Computed values

wurtzite aluminum phosphide | DFT (PBEsol) (remark: doubtful) | lattice thermal conductivity κL along c at 300 K: 77.58 W m⁻¹ K⁻¹ [expt.: AlP (cubic, F-43m): thermal conductivity 92 W/(m K)]
BAs, doped with 10^18.84 cm⁻³ Be, grown at 900 °C with anion share 0.15 and 10^−3 bar of hydrogen, annealed at 900 °C | HSE (25% exact exchange, 33% in cubic BN) defect energies in mass action | log10 of the hole concentration in cm⁻³: 18.84 | supersaturation expressed as a chemical potential difference: -0.104 eV
Cu Σ5(310) with Mo | VASP (PBEsol) | work of separation W_sep: 3.43 J m-2 | solute segregation energy: -0.846 eV per solute | grain boundary embrittling potency: -0.687 eV per solute | segregation energy of the least strongly bound solute atom: -0.846 eV
AsOBr (#11) | r²SCAN+rVV10 | ΔHf: -0.9 eV atom⁻¹
NdO(OH) (P21/m) | DFT (r2SCAN) | ΔHf: -2.8 eV atom⁻¹
2H-SiC (P63mc) | MACE-MPA-0 (machine-learned potential) | average volume per atom: 11 Å³/atom [expt.: volume 10.34 Å³/atom (diffraction)]
hexagonal HgO (P3121) | r²SCAN+rVV10 | static εr: 11 [expt.: HgO (Pnma): static permittivity 12.6 (298 K, red form, at 100 kHz)]
wurtzite ZnS (P63mc) | PBEsol on HSE06 bands with spin–orbit coupling | electron mobility averaged over all directions at 300 K: 456.0 cm²/Vs | basal-plane component of the electron mobility tensor at 300 K: 448.3 cm²/Vs | μn (∥ c, T = 300 K): 471.4 cm²/Vs | electron mobility (strain-plane average, 300 K): 448.3 cm²/Vs | mobility of electrons along the normal to the strained plane at T = 300 K: 471.4 cm²/Vs | hole mobility at 300 K averaged over x, y and z: 40.97 cm²/Vs [expt.: ZnS (cubic, -43m, F-43m): electron mobility 165 cm²/(V s) (300 K, undoped); ZnS (phase not stated): hole mobility 10 cm²/(V s) (single crystal, 300 K); ZnS (wurtzite, P63mc): electron mobility 165 cm²/(V s) (along c, drift mobility); ZnS (α, wurtzite, P63mc): electron mobility 165 cm²/(V s) (in the basal plane)]